V-Ru-Bi compound VRuBi [P4/nmm, tetragonal] / r2SCAN+rVV10 / E above hull 115 meV/atom / cohesion energy 4.83 eV atom⁻¹ / D(E_F) 0.58 per eV per atom / bare Sommerfeld coefficient 4.11 mJ/(mol K²) / density 10.84 g/cm³ / SOC-corrected formation energy -0.073 eV atom⁻¹
Fe5Ni [Cmmm] / r2SCAN meta-GGA / E above hull 8 meV/atom / cohesion energy 4.71 eV atom⁻¹ / D(E_F) 0.52 per eV per atom / bare Sommerfeld coefficient 7.38 mJ/(mol K²) / density 8.05 g/cm³
rock-salt ThN [Fm-3m] / r2SCAN meta-GGA / E above hull 0.0 meV/atom / cohesion energy 7.09 eV atom⁻¹ / D(E_F) 0.51 per eV per atom / bare Sommerfeld coefficient 2.40 mJ/(mol K²) / density 11.83 g/cm³ / SOC-corrected formation energy -1.721 eV atom⁻¹ [experiment: cohesive energy = 1426 kJ/mol (heats of formation), Sommerfeld coefficient = 3.12 mJ/(mol K²), density = 11.909 g/cm³ (NaCl-type, 298 K, X-ray density), formation enthalpy = -378.7 kJ/mol (cubic, 298 K)]
Ni-Pt-Cu compound Ni₄Pt₄Cu₅ [I4/m, tetragonal] / r2SCAN meta-GGA / E above hull 42 meV/atom / cohesion energy 4.77 eV atom⁻¹ / D(E_F) 0.73 per eV per atom / bare Sommerfeld coefficient 22.2 mJ/(mol K²) / density 13.61 g/cm³ / SOC-corrected formation energy -0.087 eV atom⁻¹
TiSnTe4 [Cmc21] / PBEsol+DMFT / γ 0.876 mJ/(mol K²)
Mn-Fe-Ni compound MnFe₃Ni₆ [P2₁/m, monoclinic] / r2SCAN meta-GGA / E above hull 25 meV/atom / cohesion energy 4.64 eV atom⁻¹ / D(E_F) 0.53 per eV per atom / bare Sommerfeld coefficient 12.5 mJ/(mol K²) / density 8.50 g/cm³
Lu₃AlO₆ (lutetium aluminum oxide) [R-3, rhombohedral] / r2SCAN meta-GGA / lattice vibrational entropy at 50 K 13 J/(mol K) / lattice vibrational entropy at 100 K 47 J/(mol K) / lattice vibrational entropy at 200 K 124 J/(mol K) / lattice vibrational entropy at 298 K 193 J/(mol K) / lattice vibrational entropy at 600 K 343 J/(mol K) / lattice vibrational entropy at 1000 K 465 J/(mol K)
Rh-Cu-Al compound Rh₃CuAl₂ [P4/mmm, tetragonal], element: Al / r2SCAN, harmonic, at constant volume / harmonic vibrational heat capacity at 298 K calculated with r2SCAN 135.6 J/(mol K)
CuMnO₂ (copper manganese oxide) [C2/m, monoclinic] / harmonic phonons (r2SCAN, with PBEsol+U's Born charges) / upper bound over lower bound of the lowest forbidden phonon frequency range (DFT-r2SCAN, 1 if there is none) 1 / zero-point energy (r2SCAN) 62.8 meV/atom / vibrational entropy S_vib at 298 K (r2SCAN) 87.2 J/(mol K) / harmonic vibrational heat capacity at 298 K calculated with r2SCAN 77.6 J/(mol K)
MnCr2S4 [C2/m] / r2SCAN meta-GGA / average atomic volume at 300 K 17.64 Å^3/atom / mass density at 300 K 3.86 g/cm³ / static bulk modulus B_0 70 GPa / K(T = 0 K) 69 GPa / K(T = 300 K) 67 GPa / Cp at 300 K 157.5 J/(mol K) [experiment: MnCr2S4 (Fd-3m): volume = 18.45 Å³/atom (diffraction)]
CsZn2MnI8 [R-3] / r2SCAN+U+rVV10 / E above hull 72 meV/atom / D(E_F) 0.82 per eV per atom / bare Sommerfeld coefficient 23.0 mJ/(mol K²) / density 4.96 g/cm³ / SOC-corrected formation energy -0.792 eV atom⁻¹
Ca-Pd-Cu compound CaPd₄Cu₂ [I4/mmm, tetragonal] / r2SCAN meta-GGA / E above hull 77 meV/atom / cohesion energy 4.06 eV atom⁻¹ / D(E_F) 0.32 per eV per atom / bare Sommerfeld coefficient 5.18 mJ/(mol K²) / density 8.89 g/cm³
Sc-Co-Ni compound Sc₂CoNi [P4/mmm, tetragonal] / r2SCAN meta-GGA / E above hull 6 meV/atom / cohesion energy 4.75 eV atom⁻¹ / D(E_F) 0.40 per eV per atom / bare Sommerfeld coefficient 3.80 mJ/(mol K²) / density 5.50 g/cm³
Mg₂SeTe [P3m1, trigonal] / r2SCAN meta-GGA / lowest zone-center optical phonon frequency (negative if imaginary) 51.09 cm⁻¹ / isotropically averaged linear thermal expansion coefficient (TEC) at 300 K 5.972 ×10⁻⁶ K⁻¹ / basal-plane linear expansion coefficient α_⊥ at 300 K 8.103 ×10⁻⁶ K⁻¹ / linear expansion coefficient α_∥c at 300 K 1.710 ×10⁻⁶ K⁻¹ / Grüneisen γ(300 K) 0.590 / C_p at 300 K 93.24 J/(mol K)
Hf-Rh-Sn compound HfRhSn [Pnma, orthorhombic] / PBEsol+DMFT / γ 4.989 mJ/(mol K²)
Ti₃AsN [Cmcm, orthorhombic] / r2SCAN meta-GGA / E above hull 0.0 meV/atom / cohesion energy 5.74 eV atom⁻¹ / D(E_F) 0.44 per eV per atom / bare Sommerfeld coefficient 5.20 mJ/(mol K²) / density 5.83 g/cm³